Simulation summary

Heusler MnPd2In, (001)-plane biaxial strain: +0.75%
functional: DFT (r2SCAN)
magnetic moment: 1.12 μ_B/atom

InRuO4 (space group P2/c, #13)
functional: r2SCAN and HSE06
electronic contribution to the dielectric constant: 6.63
ionic part of the relative permittivity: 12.4
refr. index: 2.58
n_max − n_min: 0.263
sub-bandgap reflectance: 0.194
electronic contribution to the polarizability: 10.9 Å³ per formula unit

CsMg4PAs2 (space group P4/mmm, #123)
functional: MACE-MPA-0 (machine-learned potential)
formation energy: -0.63 eV atom⁻¹

Sr3Al3Ge2SbO14 (space group P321, #150), positive charge carriers (holes)
functional: r2SCAN + SOC
remark: The holes are so heavy that they may hop rather than move in bands, which the calculation assumes
(S²σ/τ)_max at T = 300 K: 11 ×10¹⁰ W/(m K² s)
(S²σ/τ)_max at T = 600 K: 15 ×10¹⁰ W/(m K² s)
(S²σ/τ)_max at T = 900 K: 15 ×10¹⁰ W/(m K² s)

chalcopyrite MgSiAs2 (space group I-42d), Mn substituting for Mg, 1 in 10
functional: PBE0-1/3
calculated maximum gap around the Fermi energy: 2.798 eV
calculated HOMO-LUMO gap: 2.798 eV
M_tot per cell: 5 μ_B
largest local magnetic moment (spin contribution): 4.488 μ_B
experiment: undoped MgSiAs2 (I-42d): band gap = 1.83 eV

Ca2PdPtGe6 (space group Amm2)
functional: PET-OMat-S (machine-learned potential)
volume: 20.4 Å3/atom

Pt15ZnSn4 (space group P4/mmm, #123)
functional: DFT (r2SCAN)
average Bader volume of Pt: 17.1 Å3
average Bader volume of Zn: 9.9 Å3
average Bader volume of Sn: 13.4 Å3

Ag5PS4Br2 (space group Amm2, #38)
functional: DFT (r2SCAN)
electric field gradient V_zz at P: -0.33 ×10²¹ V/m²
P quadrupolar asymmetry parameter η_Q: 0.80
electric field gradient V_zz at Br: -15.5 ×10²¹ V/m²
Br quadrupolar asymmetry parameter η_Q: 0.38
magnitude of the Br quadrupole coupling constant: 116 MHz
highest Br NQR frequency: 59.3 MHz

NiSn(SO4)2(001) surface (space group C2/m, #12), top layer half a layer of Sn, then O, from the bulk band edges
functional: hybrid DFT (HSE06)
surface ionization energy: 7.05 eV

Rh2TeO6 (space group Pnnm), temperature: 300
functional: hybrid DFT (HSE06)
largest eigenvalue of the κ_l tensor at 300 K (HSE06 + BTE): 41.72 W m⁻¹ K⁻¹
isotopically pure mean κ_L at 300 K (HSE06, BTE): 32.74 W m⁻¹ K⁻¹
HSE06-BTE ratio of four-phonon to total scattering for heat-conducting modes at T = 300 K: 13.0 %
phonon mean free path at 50% cumulative lattice thermal conductivity at 300 K (BTE, HSE06): 58.9 nm
κ_ph(300 K) along a from HSE06 Boltzmann transport calculations: 25.38 W m⁻¹ K⁻¹
κ_lat along the b axis at 300 K from the phonon Boltzmann equation in HSE06: 28.58 W m⁻¹ K⁻¹

V2Cr4Zn3C3 (space group C2/c, #15)
functional: DFT (r2SCAN)
plasma frequency ω_p: 1.74 eV
RMS Fermi velocity: 1.62 ×10⁵ m/s
ρ_0 × λ: 28.0 ×10⁻¹⁶ Ω m²
minimum plasma frequency: 0.61 eV
maximum plasma frequency: 2.21 eV
ρ_0λ along the best axis: 18.3 ×10⁻¹⁶ Ω m²

Ca6HfS8 (space group Fm-3m, #225)
functional: PET-OMAD-S (machine-learned potential)
compression modulus: 55 GPa

BaB2Se4 (space group Cc, #9)
functional: r2SCAN+rVV10
per-axis rms displacement of Ba atoms from equilibrium at 0 K: 0.046 Å
per-axis rms displacement of B atoms from equilibrium at 0 K: 0.060 Å
per-axis rms displacement of Se atoms from equilibrium at 0 K: 0.046 Å

NbIrCo2 (space group P4/mmm), +1.6% biaxial strain in the (110) plane
functional: N12
density of states N(E) averaged over approximately E_F ± 0.2 eV: 0.849 states/eV per atom
Fermi velocity averaged over the Fermi surface: 3.104 10⁵ m/s
polarization-averaged intraband plasma energy: 4.646 eV
direction-averaged ρλ: 9.787 10⁻¹⁶ Ω m²
E_strained − E_unstrained: 9.400 meV per atom
average of the two in-plane principal stresses (tension taken as positive): 7.950 GPa

SrCaMgSi2O7 (space group P21, #4)
functional: hybrid DFT (HSE06)
calculated bandgap energy: 6.31 eV

Au3NbTe4 (space group P-43m, #215), Au_i defect
functional: hybrid DFT (HSE06)
ε(+1/0) − E_v: 0.98 eV
donor ionization energy (+1/0): 0.59 eV
acceptor ionization energy (0/-1): 1.26 eV
E_c − ε(0/-1): 0.32 eV

wurtsalt ZnZrN2
functional: DFT (r2SCAN)
vibrational free energy at 50 K: 63 meV per atom
vibrational free energy at 100 K: 61 meV per atom
vibrational free energy at 200 K: 51 meV per atom
vibrational free energy at 298 K: 34 meV per atom
vibrational free energy at 600 K: -57 meV per atom
vibrational free energy at 1000 K: -233 meV per atom

CaInBi2 (space group P4/mmm, #123)
functional: r2SCAN+rVV10
remark: metallic, and in good metals electrons carry most of the heat
ratio of bulk modulus to shear modulus: 2.62
speed of longitudinal sound waves: 2.64 km/s
transverse elastic wave velocity v_t: 1.33 km/s
average sound velocity: 1.49 km/s
Debye temperature θ_D: 143 K
theoretical minimum κ_L: 0.31 W m⁻¹ K⁻¹

HfSi6 (space group Cmcm)
functional: DFT (r2SCAN)
volume: 19.2 Å3/atom

BeO (space group P42/mnm), holes
functional: HSE06 + SOC
thermopower at 300 K for a doping level of 1e+18 cm⁻³: 638 μV K⁻¹
thermopower at 300 K for a doping level of 1e+19 cm⁻³: 440 μV K⁻¹
thermopower at 300 K for a doping level of 1e+20 cm⁻³: 250 μV K⁻¹
thermopower at 300 K for a doping level of 1e+21 cm⁻³: 101 μV K⁻¹

K2NiF5 (space group P4/mmm, #123)
functional: r2SCAN+U
formation energy relative to the convex hull: 1 meV per atom
crystallographic density D_x: 3.00 g/cm^3

CaB5O7F3 (space group Cmc21, #36), at T = 600 K
functional: DFT (r2SCAN)
C_V/V: 3.23 MJ/(m³ K)

CsTlGeS3 (space group P-1, #2)
functional: r2SCAN+rVV10
formation energy: -0.84 eV atom⁻¹

PbSO3 (space group Pnma)
functional: DFT (r2SCAN)
formation energy: -1.40 eV atom⁻¹
experiment: formation enthalpy = -657 kJ/mol (298.15 K)

Hf3Ni2Cu (space group Cmmm, #65)
functional: DFT (r2SCAN)
real part of the dielectric function at 633 nm: -1.6
dielectric loss factor ε″ at 633 nm wavelength: 11

PmAl2Ge2 (space group P-3m1)
functional: DFT (r2SCAN)
300 K resistivity of 8-nm-wide square nanowires calculated with the r²SCAN functional: 24.8 μΩ·cm

MgSO4·4H2O (space group P21/c)
functional: r2SCAN + SOC
r²SCAN bandgap including SOC: 6.19 eV

AgMoO3F (space group P21/m, #11)
functional: DFT (r2SCAN)
ratio of bulk modulus to shear modulus: 4.56
speed of longitudinal sound waves: 4.20 km/s
transverse elastic wave velocity v_t: 1.73 km/s
average sound velocity: 1.96 km/s
Debye temperature θ_D: 241 K
theoretical minimum κ_L: 0.73 W m⁻¹ K⁻¹

TiTaMn2 (space group P4/mmm)
functional: DFT (r2SCAN)
Ti 3d PDOS per atom integrated over occupied states: 2.9
occupied Ti 3d band centre relative to E_F: -1.74 eV
Ta 5d PDOS per atom integrated over occupied states: 4.1
occupied Ta 5d band centre relative to E_F: -2.46 eV
Mn 3d PDOS per atom integrated over occupied states: 6.0
occupied Mn 3d band centre relative to E_F: -1.54 eV

4Hb-tantalum disulfide, (0001)-plane biaxial strain: -0.5%
functional: rVV10
wavenumber of the lowest-lying optical phonon at the Brillouin zone centre (negative if imaginary): 18.76 cm⁻¹

FeInF6 (space group R-3)
functional: r2SCAN+U
electric field gradient V_zz at F: 11.5 ×10²¹ V/m²
F quadrupolar asymmetry parameter η_Q: 0.24

K2Na(O2)2 (space group Ibam)
functional: DFT (r2SCAN)
shortest O–O distance: 1.42 Å
minimum Na–O interatomic distance: 2.37 Å
minimum K–O interatomic distance: 2.73 Å